Simulation summary

Mg3AgIn12 in P4/mmm by r²SCAN => Ag 4d partial density of states at the Fermi level per eV per Ag atom 0.048, In 5s partial density of states at the Fermi level per eV per In atom 0.14, In 5p partial density of states at the Fermi level per eV per In atom 0.32
(100)-oriented Ir2Si surface in Pnma, film 7.9 angstroms in thickness by PBEsol => mean density of states in a window of roughly ±0.2 eV centred on E_F 0.802 states/eV per atom
Sr2NbMoO6 in C2/m by r²SCAN+U => shortest Nb–O bond length 1.98 angstrom, shortest Mo–O bond length 2.10 angstrom, shortest Sr–O bond length 2.52 angstrom
CsTmCoS3 in Cmcm by r²SCAN+rVV10 => largest sphere-integrated spin magnetic moment (4f moments omitted) 2.24 Bohr magnetons
Lu3Ru2Ge3 in Cmcm by r²SCAN => lightness (L*) 72, CIE a* 2, CIELAB b* 0.00, metric chroma C*_ab 2
c-boron monoarsenide, +1% strain applied along the [001] axis by DSH => calculated E_gap 1.80 eV [measured: unstrained BAs (cubic (zinc blende), F-43m): band gap 1.82 eV (single crystal, 300 K, UV-visible absorption)]
ScPdZnGa in F-43m by r²SCAN => reflectivity at 450 nm 36 %, reflectivity at 550 nm 48 %, reflectivity at 633 nm 57 %, reflectivity at 650 nm 56 %
cryolite (sodium aluminum hexafluoride) by r²SCAN => cohesive energy per atom 4.61 eV/atom
VRu2Be in P4/mmm by r²SCAN => number of electrons in occupied 3d states per V atom 3.7, band center ε_3d − E_F of occupied V states -2.59 eV, number of electrons in occupied 4d states per Ru atom 7.3, band center ε_4d − E_F of occupied Ru states -2.68 eV
usovite-type Ba2CaMnFe2F14 by r²SCAN+U => hull distance 0.0 meV per atom, density 4.48 g/cm^3
AgPbICl2 in P2_1/m by r²SCAN+rVV10 shifted to the HSE06 gap => refractive index (589 nm, nearly ⊥ ab plane) 2.25, n (λ = 589 nm, E at 4° to a) 2.36, index of refraction along b at a wavelength of 589 nm 2.37
MgPd2Sb in Fm-3m by r²SCAN => interband ε_2 at 0.5 eV 32, interband ε_2 at 0.75 eV 18, interband ε_2 at 1 eV 14, interband ε_2 at 1.25 eV 9.4, interband ε_2 at 1.5 eV 5.0, interband ε_2 at 2 eV 12
Mg3ZnO4 in Pm-3m, F on O's site, site 3d at 0.5 0 0 by HSE06 => E(0/+) - E_VBM 4.17 eV, E_CBM - E(0/+) 0.03 eV
CoIr2PdSi4 in Pm by r²SCAN => formation energy -0.64 eV/atom
Fm-3m Au(110) on Pnma BaCu2S2(101) by r²SCAN+rVV10 with HSE06 band edges (remark: this method failed a lab check: a barrier's change between two metals on one substrate) => electron injection barrier 1.39 eV, hole injection barrier 0.638 eV
(10-10)-oriented Mg3RhAl3Si2 surface in P-62m, film 11.6 angstroms in thickness by optB88-vdW => WF 4.24 eV
MnPd2O6 in P-31m by B3PW91 => total magnetic moment per atom 0.33 μB per atom
Mg2Sc6O in Fm-3m, -3.6% (001) biaxial strain by HSE06 => cell volume per atom 20.1 A^3/atom
scandium sesquiselenide in Fddd by HSE06 => calculated E_gap 1.46 eV [measured: band gap 2.13 eV]
zinc-blende ZnS in F-43m, +1.6% biaxial strain in the (110) plane by GW (G0W0@r²SCAN) => calculated smallest valence-to-conduction band gap at the same k-point 3.398 eV [measured: unstrained ZnS (zinc blende, F-43m): band gap 3.7 eV]
La3Au3Bi4 in I-43d by HSE06 + spin-orbit coupling => Seebeck coefficient at zero doping and T = 300 K -556 uV/K, Seebeck coefficient at zero doping and T = 600 K -322 uV/K, Seebeck coefficient at zero doping and T = 900 K -227 uV/K
YAg3Al2 in Cmcm by r²SCAN => Y 4d partial density of states at the Fermi level per eV per Y atom 1.16, Ag 4d partial density of states at the Fermi level per eV per Ag atom 0.080, Al 3p partial density of states at the Fermi level per eV per Al atom 0.46
tetragonal PbTiO3 (100) covered by PrOCl (001) by r²SCAN+rVV10 with HSE06 band edges (remark: 4f levels left out) => VBO (film − the substrate) -2.59 eV, CBO (film − the substrate) 0.448 eV
calcium diiodide in P-3m1, for T = 300 K by r²SCAN+rVV10 => median heat-carrier speed in the most thermally conductive direction 1.2 km s⁻¹, median τ_ph (heat carriers, highest-κ direction) 12 ps